{"formula": "BaSrNiVO6", "sg": "F-43m", "xc": "PBEsol+DMFT", "electronic heat capacity coefficient γ [mJ/(mol K²)]": 24.20}
{"formula": "ordered NbW₀.₅Mo₀.₅", "sg": "Pmmm, no. 47", "xc": "DFT-PBEsol", "lowest optical phonon at the zone centre (negative if imaginary) [cm⁻¹]": 161.7, "mean linear thermal expansion coefficient at 300 K [10⁻⁶/K]": 5.575, "mean Grüneisen parameter at 300 K": 1.685, "heat capacity at constant pressure at 300 K [J/(mol K)]": 47.84, "entropy at 298.15 K [J/(mol K)]": 60.78}
{"formula": "vanadium(V) oxide (V2O5)", "sg": "C2/m, no. 12", "xc": "r²SCAN+rVV10", "vibrational entropy (50 K) [J/(mol K)]": 7.7, "vibrational entropy (100 K) [J/(mol K)]": 29.4, "vibrational entropy (200 K) [J/(mol K)]": 80.5, "vibrational entropy (298 K) [J/(mol K)]": 124.6, "vibrational entropy (600 K) [J/(mol K)]": 224.0, "vibrational entropy (1000 K) [J/(mol K)]": 306.6, "experimental value": "V2O5 (Pmmn): standard entropy 131 J/(mol K) (298.15 K, evaluated compilation)"}
{"formula": "Sc₂RuIr", "sg": "P4/mmm, no. 123", "xc": "DFT-PBEsol", "entropy at 298.15 K [J/(mol K)]": 123.60}
{"formula": "NiPt₂Te₆", "sg": "R-3, no. 148", "xc": "PBEsol+DMFT", "electronic heat capacity coefficient γ [mJ/(mol K²)]": 13.941}
{"formula": "Ce₂Ir₃Ge₅", "sg": "Ibam, no. 72", "xc": "DFT (r2SCAN)", "energy above hull [meV/atom]": 0.0, "cohesive energy [eV/atom]": 5.68, "states at Fermi level [per eV per atom]": 0.59, "unenhanced Sommerfeld coefficient [mJ/(mol K²)]": 13.9, "density [g/cm³]": 10.94, "formation energy with spin-orbit coupling [eV/atom]": -0.803}
{"formula": "Sc₃TaN₄", "sg": "Cmmm, no. 65", "xc": "DFT (r2SCAN)", "energy above hull [meV/atom]": 35, "cohesive energy [eV/atom]": 6.90, "states at Fermi level [per eV per atom]": 0.21, "unenhanced Sommerfeld coefficient [mJ/(mol K²)]": 4.00, "density [g/cm³]": 7.01, "formation energy with spin-orbit coupling [eV/atom]": -1.994}
{"formula": "Zr3Ti2VCu2", "sg": "C2", "xc": "PBEsol+DMFT", "electronic heat capacity coefficient γ [mJ/(mol K²)]": 36.104}
{"formula": "(110)-oriented Ta₂Mo surface", "sg": "I4/mmm, no. 139", "case": "6.8 Å film", "xc": "PBEsol+DMFT", "electronic heat capacity coefficient γ [mJ/(mol K²)]": 6.855}
{"formula": "Ta₉NbSeS₃", "sg": "P4mm, no. 99", "xc": "r²SCAN+rVV10", "energy above hull [meV/atom]": 29, "cohesive energy [eV/atom]": 7.29, "states at Fermi level [per eV per atom]": 0.48, "unenhanced Sommerfeld coefficient [mJ/(mol K²)]": 15.8, "density [g/cm³]": 12.92, "formation energy with spin-orbit coupling [eV/atom]": -0.593}
{"formula": "CaAuIn₄", "sg": "Cmcm, no. 63", "xc": "DFT (r2SCAN)", "energy above hull [meV/atom]": 19, "cohesive energy [eV/atom]": 2.95, "states at Fermi level [per eV per atom]": 0.26, "unenhanced Sommerfeld coefficient [mJ/(mol K²)]": 3.66, "density [g/cm³]": 7.85, "formation energy with spin-orbit coupling [eV/atom]": -0.444}
{"formula": "amorphous W–Si–N (24 at.% W, 36 at.% Si and 40 at.% N)", "xc": "DFT (r2SCAN)", "remark": "a learned potential made the glass; the alloy has partly unmixed", "vibrational entropy at 300 K [k_B per atom]": 2.14, "zero-point energy [meV/atom]": 78.9}
{"formula": "ZrWFe₄", "sg": "F-43m, no. 216", "xc": "DFT (r2SCAN)", "energy above hull [meV/atom]": 159, "cohesive energy [eV/atom]": 5.34, "states at Fermi level [per eV per atom]": 0.94, "unenhanced Sommerfeld coefficient [mJ/(mol K²)]": 13.26, "density [g/cm³]": 9.95, "formation energy with spin-orbit coupling [eV/atom]": 0.053}
{"formula": "Li₂FeBr₄", "sg": "Cmmm, no. 65", "xc": "r²SCAN+U", "vibrational entropy (50 K) [J/(mol K)]": 37.8, "vibrational entropy (100 K) [J/(mol K)]": 105.7, "vibrational entropy (200 K) [J/(mol K)]": 206.5, "vibrational entropy (298 K) [J/(mol K)]": 271.6, "vibrational entropy (600 K) [J/(mol K)]": 390.6, "vibrational entropy (1000 K) [J/(mol K)]": 479.5}
{"formula": "Rb₇Mn₁₂Sb₁₂", "sg": "C2/m, no. 12", "xc": "r²SCAN+rVV10", "energy above hull [meV/atom]": 2, "cohesive energy [eV/atom]": 3.04, "states at Fermi level [per eV per atom]": 0.06, "unenhanced Sommerfeld coefficient [mJ/(mol K²)]": 4.3, "density [g/cm³]": 4.82, "formation energy with spin-orbit coupling [eV/atom]": -0.429}
{"formula": "Y6Zn2S", "sg": "P21/c", "xc": "DFT (r2SCAN)", "energy above hull [meV/atom]": 35, "cohesive energy [eV/atom]": 4.06, "states at Fermi level [per eV per atom]": 0.50, "unenhanced Sommerfeld coefficient [mJ/(mol K²)]": 10.71, "density [g/cm³]": 4.76}
{"formula": "Co₂TiCu₂", "sg": "R-3m, no. 166", "xc": "PBEsol+DMFT", "electronic heat capacity coefficient γ [mJ/(mol K²)]": 16.965}
{"formula": "ScCoP", "sg": "Pnma, no. 62", "xc": "PBEsol+DMFT", "electronic heat capacity coefficient γ [mJ/(mol K²)]": 7.455}
{"formula": "Fe₄CoNiB₄", "sg": "C2/m, no. 12", "xc": "PBEsol+DMFT", "electronic heat capacity coefficient γ [mJ/(mol K²)]": 184.3}
{"formula": "ZrTi₄N", "sg": "C2/c, no. 15", "xc": "DFT (r2SCAN)", "energy above hull [meV/atom]": 54, "cohesive energy [eV/atom]": 5.55, "states at Fermi level [per eV per atom]": 0.60, "unenhanced Sommerfeld coefficient [mJ/(mol K²)]": 8.46, "density [g/cm³]": 5.14}
{"formula": "amorphous Zr–Cu (65 at.% Zr and 35 at.% Cu)", "xc": "DFT (r2SCAN)", "remark": "a learned potential made the glass", "states at Fermi level [per eV per atom]": 0.94, "bare Sommerfeld coefficient [×10⁻⁴ k_B/K per atom]": 2.6}
{"formula": "amorphous C₃H₂ (1.812 g/cc)", "xc": "r²SCAN+rVV10", "remark": "a learned potential made the glass", "vibrational entropy at 300 K [k_B per atom]": 0.661, "zero-point energy [meV/atom]": 224}
{"formula": "Ni₆In₂C", "sg": "Fm-3m, no. 225", "xc": "PBEsol+DMFT", "electronic heat capacity coefficient γ [mJ/(mol K²)]": 19.935}
{"formula": "Ti₈Mo₂Fe", "sg": "C2/m, no. 12", "xc": "DFT (r2SCAN)", "energy above hull [meV/atom]": 109, "cohesive energy [eV/atom]": 4.84, "states at Fermi level [per eV per atom]": 0.92, "unenhanced Sommerfeld coefficient [mJ/(mol K²)]": 23.9, "density [g/cm³]": 5.86}